{"formula": "calcium metavanadate", "sg": "C2/m, #12", "expt.": "bulk modulus = 49.1 GPa (powder, high-pressure synchrotron X-ray diffraction)", "xc": "r²SCAN", "incompressibility [GPa]": 34}